{"compound": "Ag2HgSiSe3S", "space_group": "P1, no. 1", "method": "DFT-r2SCAN", "atomic volume [A^3/atom]": 24.6}
{"compound": "UPdGa", "space_group": "P-62m, no. 189", "method": "DFT-r2SCAN", "atomic volume [A^3/atom]": 19.9}
{"compound": "SrSnSSe", "space_group": "Pmm2, no. 25", "method": "PET-MAD-S 1.6 (machine-learned potential)", "atomic volume [A^3/atom]": 28.5}
{"compound": "BaV2O6", "space_group": "C222, no. 21", "method": "DFT-r2SCAN", "atomic volume [A^3/atom]": 15.8}
{"compound": "Sr3CaO4", "space_group": "Cmmm", "method": "rigid-ion Morse (force field)", "atomic volume [A^3/atom]": 16.1}
{"compound": "Mn2CoN", "space_group": "P-6m2", "method": "DFT-r2SCAN", "remark": "doubtful: the run may have ended in a false, metastable or unconverged electronic or spin state", "atomic volume [A^3/atom]": 9.4}
{"compound": "CoPd4Ni2Au", "space_group": "P4mm, no. 99", "method": "EAM (force field)", "atomic volume [A^3/atom]": 13.9}
{"compound": "Sr2AlSnTe5", "space_group": "Cmc2_1, no. 36", "method": "r2SCAN+rVV10", "atomic volume [A^3/atom]": 32.9}
{"compound": "PbFe2(SeO3)4", "space_group": "P1", "method": "r2SCAN+U", "atomic volume [A^3/atom]": 14.4}
{"compound": "Sc4GePSe2", "space_group": "P2/m, no. 10", "method": "DFT-r2SCAN", "atomic volume [A^3/atom]": 20.2}
{"compound": "NaCeP2Se6", "space_group": "P21/c", "method": "optB86b-vdW", "atomic volume [A^3/atom]": 25.2, "measured": "volume 25.52 Å³/atom (293 K, diffraction)"}
{"compound": "Mg3Au2Zn2", "space_group": "Cmmm, no. 65", "method": "DFT-r2SCAN", "atomic volume [A^3/atom]": 17.1}
{"compound": "La4PNSe2", "space_group": "P2/m", "method": "r2SCAN+rVV10", "atomic volume [A^3/atom]": 25.4}
{"compound": "VCr2", "space_group": "P21/m", "method": "PET-OMat-S (machine-learned potential)", "atomic volume [A^3/atom]": 12.1}
{"compound": "Sc4SbTe3", "space_group": "Pmm2, no. 25", "method": "DFT-r2SCAN", "atomic volume [A^3/atom]": 25.9}
{"compound": "Bi14Mo5O36", "space_group": "C2, no. 5", "method": "DFT-HSE06", "atomic volume [A^3/atom]": 15.3}
{"compound": "LuScAsTe", "space_group": "R3m, no. 160", "method": "PET-OMat-S (machine-learned potential)", "atomic volume [A^3/atom]": 24.3}
{"compound": "Bi2Te3", "space_group": "R-3m, no. 166", "method": "HSE06+D3", "atomic volume [A^3/atom]": 32.4, "measured": "volume 33.95 Å³/atom (diffraction)"}
{"compound": "NbTa8", "space_group": "I4/mmm, no. 139", "method": "DFT-PBEsol", "atomic volume [A^3/atom]": 17.7}
{"compound": "K3Cu3Th2S7", "space_group": "Cmcm, no. 63", "method": "vdW-DF3-opt2", "atomic volume [A^3/atom]": 23.0, "measured": "K3Cu3Th2S7 (Pbcn): volume 23.32 Å³/atom (273 K, diffraction)"}
{"compound": "SrZn2TeO6", "space_group": "R-3, no. 148", "method": "DFT-PBEsol", "atomic volume [A^3/atom]": 13.7}
{"compound": "LiPbUCl6", "space_group": "P-31c", "method": "r2SCAN+U", "atomic volume [A^3/atom]": 28.4}
{"compound": "AlGaSe3", "space_group": "Cc, no. 9", "method": "DFT (LDA)", "atomic volume [A^3/atom]": 26.3}
{"compound": "Mg2Hg2Se3Te", "space_group": "R3m, no. 160", "system": "-1% equibiaxial strain in (11-20)", "method": "DFT-PBEsol", "atomic volume [A^3/atom]": 28.8}
{"compound": "paramontroseite VO2", "system": "uniaxial strain ε = +1% along [001]", "method": "DFT-r2SCAN", "atomic volume [A^3/atom]": 10.6, "measured": "unstrained VO2 (Pnma): volume 11.21 Å³/atom (diffraction)"}
{"compound": "Ca2Ni3Si2", "space_group": "C2/m, no. 12", "method": "DFT-r2SCAN", "atomic volume [A^3/atom]": 16.9}
{"compound": "HfGa3Al2", "space_group": "Cmmm", "method": "DFT-r2SCAN", "atomic volume [A^3/atom]": 16.7}
{"compound": "AuAgZn2", "space_group": "Fm-3m", "method": "DFT (LDA)", "atomic volume [A^3/atom]": 14.7, "measured": "volume 15.60 Å³/atom (diffraction)"}
{"compound": "Ag8B3C", "space_group": "Pm-3m", "method": "DFT-r2SCAN", "atomic volume [A^3/atom]": 14.6}
{"compound": "NdUH2Br4", "space_group": "P-6m2, no. 187", "method": "r2SCAN+rVV10", "atomic volume [A^3/atom]": 24.0}
{"compound": "MgAu2Sn", "space_group": "P4/mmm, no. 123", "method": "MS1", "atomic volume [A^3/atom]": 18.7}
{"compound": "W3TiC4", "space_group": "P-6m2", "method": "DFT-r2SCAN", "atomic volume [A^3/atom]": 10.5}